[r2SCAN meta-GGA] cotunnite-type F2Mn (remark: not the ground state): largest on-site spin moment = 4.477 Bohr magnetons; vs observed: F2Mn (rutile, P42/mnm): ordered moment = 5 μB (for Mn)
[HSE06 hybrid DFT] scheelite-type HoO4V, (001) slab, slab thickness = 11.1 Å: largest on-site spin moment = 3.942 Bohr magnetons
[MS-B86bl] ErGa4Hf2 in I4/mmm, tetragonal: largest on-site spin moment = 2.740 Bohr magnetons
[r2SCAN meta-GGA] La2LiO6Ru in P21/c, monoclinic, (001) plane strained biaxially by -2.4%: largest on-site spin moment = 2.002 Bohr magnetons, median of the energy distribution of optical transitions = 6.731 eV, E(ε) − E(0) = 9.220 meV per atom, average in-plane normal stress (+ tensile, − compressive) = -4.880 GPa; vs observed: unstrained La2LiO6Ru (P21/c): ordered moment = 2.2 μB (powder, for Ru, neutron diffraction)